Calculations on the H_i–F_i pair in InGaZnO4 [P2/m] (ordered alloy phase) with r2SCAN meta-GGA (remark: F_i can rearrange into a lower defect) yield a binding energy (positive if they attract) (F_i(0) + H_i(+1) → F_i–H_i(+1)) of 0.36 eV and a binding energy (positive if they attract) (F_i(-1) + H_i(+1) → F_i–H_i(0)) of 0.73 eV.

Calculations on MgCdO2 [R3m] (at 8 GPa) with SOGGA yield a volume of 13.0 Å³/atom.

With r2SCAN meta-GGA, we obtain for Zr2NbC [C2/m] a calculated band gap of 0.00 eV.

Calculations on O vacancy in La2Zn2O5 [Pnma] (site 8d at 0.21 0.52 0.29, in the growth that favours it most) with r2SCAN with HSE06 band edges (remark: further charges may be stable) yield a formation energy with Fermi level at valence band top (charge +2) of -2.26 eV, a formation energy with Fermi level at valence band top (charge +1) of -0.17 eV and a formation energy with Fermi level at valence band top (charge 0) of 1.92 eV.

Calculations on τ-Co20Al3B6 (at T = 300 K) with r2SCAN meta-GGA yield a cubic forces at classical thermal displacements percent of harmonic of 16, a four phonon percent of heat carrying phonons scattering of 4 and a tunnelling percent of conductivity of 5.

With r2SCAN+U, we obtain for Bi2FeTiO6 [Pm] a mean Bader basin volume (Bi) of 19.7 Å³, a mean Bader basin volume (Fe) of 10.9 Å³, a mean Bader basin volume (Ti) of 7.5 Å³ and a mean Bader basin volume (O) of 13.8 Å³.

With r2SCAN meta-GGA, we obtain for Ti4VRh3 [I4/mmm] an electrons per atom (filled shells, Ti 3d) of 2.8, a band centre from the Fermi level (filled shells, Ti 3d) of -2.24 eV, an electrons per atom (filled shells, V 3d) of 4.1, a band centre from the Fermi level (filled shells, V 3d) of -0.99 eV, an electrons per atom (filled shells, Rh 4d) of 8.3 and a band centre from the Fermi level (filled shells, Rh 4d) of -3.59 eV.

With r2SCAN meta-GGA, we obtain for Gd3ReO7 [Cmcm] a Curie Weiss temperature of -16 K.

Calculations on KTaO3 [Pm-3m] (-0.5% biaxial strain in the (110) plane) with r2SCAN-L yield an electron effective mass of 0.42 m_e. In the lab, unstrained KTaO3 (perovskite, Pm-3m) shows an electron mass of 0.8 m_e (density-of-states, Seebeck coefficient).

With r2SCAN+rVV10, we obtain for C12H9NO3S2 [P-1] a field gradient Vzz (N) of -7.57 ×10²¹ V/m², a field gradient's asymmetry (N) of 0.36, a quadrupole coupling size (N) of 3.74 MHz and a highest NQR line (N) of 3.14 MHz.

Calculations on B2 HfRu [Pm-3m] with BEEF-vdW yield a volume of 17.2 Å³/atom. In the lab, it shows a volume of 16.77 Å³/atom (diffraction).

With r2SCAN+rVV10, we obtain for the HfNI/MoSeS vdW heterojunction a binding energy of 16.52 meV/Å², a spacing of 3.549 Å and an interface dipole of -0.13 eV.

Calculations on CsCdCO3H [P-6m2] with vdW-DF-cx yield a calculated smallest direct gap of 0.837 eV.

Calculations on CsCdAsS3 [P21/c] with r2SCAN + SOC yield a valence spin splitting of 0.00 meV, a valence spin splitting coefficient α of 0.00 eV Å, a conduction spin splitting of 0.00 meV and a conduction spin splitting coefficient α of 0.00 eV Å.

Calculations on ScAl(BO3)2 [R-3] with G₀W₀@r2SCAN yield a calculated least direct gap by G0W0 with spin-orbit coupling of 8.28 eV and a calculated excess of the least direct gap over the band gap by G0W0 with spin-orbit coupling of 0.32 eV.

With r2SCAN+rVV10, we obtain for Co(0001)/baddeleyite-type HfO2(−111) a spacing of 1.47 Å.